First-principles data

Pt2Pd2SiGe in P4/nmm, 2 + 2 superlattice by LDA -> average DOS within approximately ±0.4 eV of the Fermi level 0.213 states/eV per atom
Ni3ZnSr2Si4N2 in C222 by rVV10 -> average DOS within approximately ±0.4 eV of the Fermi level 0.352 states/eV per atom
In2TeN in P4/mmm by MS-B86bl -> average DOS within approximately ±0.4 eV of the Fermi level 0.287 states/eV per atom
Nb3Si2 in P4/mbm, Cd-for-Si substitution, site fraction 1/12 by PBEsol -> average DOS within approximately ±0.4 eV of the Fermi level 0.551 states/eV per atom
VNb2CN2 in Pm, O-for-C substitution (site 1 of 2), site fraction 1/4 by PBEsol -> average DOS within approximately ±0.4 eV of the Fermi level 0.366 states/eV per atom
VCrNi8 in P4/m by OFR2 -> average DOS within approximately ±0.4 eV of the Fermi level 1.338 states/eV per atom, formation energy referenced to the I4/m phases of VNi4 and CrNi4 -1.492 meV/atom
Pt4Cu3AgBi8 in P-3m1 by vdW-DF2 -> average DOS within approximately ±0.4 eV of the Fermi level 0.401 states/eV per atom
Zr5Si3 in Fmmm, Mo-for-Zr substitution (14-fold site), site fraction 1/20 by r2SCAN -> average DOS within approximately ±0.4 eV of the Fermi level 0.846 states/eV per atom
Zn3Ni2Y in P6/mmm by HSE12s -> average DOS within approximately ±0.4 eV of the Fermi level 0.457 states/eV per atom
W3Ta in P4/mmm, Sc-for-Ta substitution, site fraction 1/8 by HSE06 -> average DOS within approximately ±0.4 eV of the Fermi level 0.394 states/eV per atom
Ni2CoPt6Mg3 in C2/m by PBEsol+SOC -> average DOS within approximately ±0.4 eV of the Fermi level 0.868 states/eV per atom, maximum local spin moment 1.795 μ_B, maximum on-site orbital magnetic moment (absolute value) 0.119 μ_B
Ni2ZrHfSi2Ge2 in Pm, 2/2 superlattice by r2SCAN+rVV10 -> average DOS within approximately ±0.4 eV of the Fermi level 0.585 states/eV per atom
GaTaF3 in Pm-3m by HSE06 (remark: doubtful: a missing or small moment may come from starting with too little spin, or none) -> average DOS within approximately ±0.4 eV of the Fermi level 0.896 states/eV per atom
Nb3Rh in Fm-3m, neutral Nb-on-Rh antisite, 32-atom cell by optPBE-vdW -> average DOS within approximately ±0.4 eV of the Fermi level 0.757 states/eV per atom
LaCo in P63/mmc, neutral La vacancy, 32-atom cell by r2SCAN -> average DOS within approximately ±0.4 eV of the Fermi level 0.588 states/eV per atom, spin polarization near E_F -9.36 %, maximum local spin moment 1.210 μ_B
CuLa2P2O in C2/m, -1.5% (001) biaxial strain by PBEsol -> average DOS within approximately ±0.4 eV of the Fermi level 0.154 states/eV per atom, energy difference ΔE with respect to the unstrained lattice 6.118 meV/atom, mean biaxial stress (tension positive) -3.280 GPa
NiCoMo2 in P4/mmm by PBEsol -> average DOS within approximately ±0.4 eV of the Fermi level 0.938 states/eV per atom, maximum local spin moment 0.000 μ_B
InLa5Te4 in I4/m, neutral vacancy on the La sublattice (next to 1 In and 5 Te), calculated in a cell of 30 atoms by HSE06 -> average DOS within approximately ±0.4 eV of the Fermi level 0.368 states/eV per atom
La3RhIn3Si2 in P31m by AM05 (remark: doubtful: the average over energy may be far from the value at the Fermi level itself, and can even change the other way) -> average DOS within approximately ±0.4 eV of the Fermi level 0.467 states/eV per atom
TlIr2U2 in P4/mbm by r2SCAN -> average DOS within approximately ±0.4 eV of the Fermi level 1.281 states/eV per atom, spin polarization near E_F 49.62 %, maximum local spin moment 1.841 μ_B
Pd5InSe in P4/mmm, Sn substituting for In, 1 in 4 by optB86b-vdW -> average DOS within approximately ±0.4 eV of the Fermi level 0.477 states/eV per atom
beta-FeB in Pnma by r2SCAN -> average DOS within approximately ±0.4 eV of the Fermi level 0.537 states/eV per atom, spin polarization near E_F -43.82 %, maximum local spin moment 2.170 μ_B [measured: ordered moment 1.1 μB (for Fe, 4 K, magnetisation)]
zirconium monophosphide (ZrP) in R3m, Sb-for-P substitution (site 2 of 2), site fraction 1/14 by HSE06 -> average DOS within approximately ±0.4 eV of the Fermi level 0.243 states/eV per atom
Sr3Nb4O12 in Im-3, Hf substituting for Nb, 1 in 8 by LDA -> average DOS within approximately ±0.4 eV of the Fermi level 0.164 states/eV per atom